Ge1 Mn2 Pd3 [C2/m] was studied in r2SCAN, where its states at the Fermi level per eV per atom of its element (Mn 3d) equals 0.24, its states at the Fermi level per eV per atom of its element (Pd 4d) equals 0.32, its states at the Fermi level per eV per atom of its element (Ge 4s) equals 0.081 and its states at the Fermi level per eV per atom of its element (Ge 4p) equals 0.67.
Within HSE06, a Zr interstitial (Zr(i)) in ordered Zr0.75Ti0.25O2 [I-42m] is found to have a transition level above valence band (+4/+3) of 3.59 eV and a transition level below conduction band (+4/+3) of 1.54 eV.
Within LDA, CaSc4Ni5 [P4/mmm] is found to have a density of states within about 0.2 eV of the Fermi level of 0.622 states/eV per atom.
Within r2SCAN, Cs1 K2 O8 P2 Sc1 [P-3m1] is found to have a field gradient Vzz (P) of -2.60 ×10²¹ V/m² and a field gradient's asymmetry (P) of 0.00.
A Cl-for-S substitution neighboring an interstitial H atom (Cl(S)–H(i)) in zinc blende ZnS was studied in HSE06, where its net spin moment (charge 0) equals 0 μB.
Within r2SCAN, O8 S2 Sn1 Tl1 [R-3] is found to have an electron density of states mass of 5.9 m_e, an effective density of conduction states at 300 K of 3.6e+20 per cm³, a distance to the next conduction band of its spin of 2.82 eV, a hole mass of 32 m_e, a hole density of states mass of 23 m_e and an effective density of valence states at 300 K of 2.8e+21 per cm³.
A Mg-for-Li substitution (Mg(Li)) in β-lithium orthotantalate (site 8f at 0.04 0.1 0.13) was studied in HSE06 (remark: further charges may be stable), where its transition level above valence band (+1/-1) equals 5.24 eV, its transition level below conduction band (+1/-1) equals 0.97 eV, its transition level above valence band (-1/-3) equals 5.57 eV and its transition level below conduction band (-1/-3) equals 0.64 eV.
Within r2SCAN+rVV10, Li3VO4·8H2O [P1] is found to have an energy above hull of 0.0 meV/atom, a cohesive energy of 3.99 eV/atom and a density of 1.70 g/cm³.
Within r2SCAN+D3(BJ)-ATM, lanthanum tantalate [C2/m] is found to have a volume of 17 Å³ per atom. When LaTaO4 (Cmc21) is measured, the volume is 13.70 Å³/atom (diffraction).
NaMg4P3 [R-3m] was studied in r2SCAN with spin–orbit coupling, where its valence spin splitting equals 0.00 meV, its valence spin splitting coefficient α equals 0.00 eV Å, its conduction spin splitting equals 0.00 meV and its conduction spin splitting coefficient α equals 0.00 eV Å.
strontium aluminate [Pnma] was studied in r2SCAN, where its field gradient Vzz (Sr) equals 11.7 ×10²¹ V/m², its field gradient's asymmetry (Sr) equals 0.69, its quadrupole coupling size (Sr) equals 86.1 MHz and its highest NQR line (Sr) equals 13.8 MHz.
Within r2SCAN, Ag3GeF6 [Pnnm] is found to have an elastic constant (C11) of 80.8 GPa, an elastic constant (C12) of 33.8 GPa, an elastic constant (C13) of 53.5 GPa, an elastic constant (C22) of 101 GPa, an elastic constant (C23) of 50.8 GPa and an elastic constant (C33) of 66.7 GPa.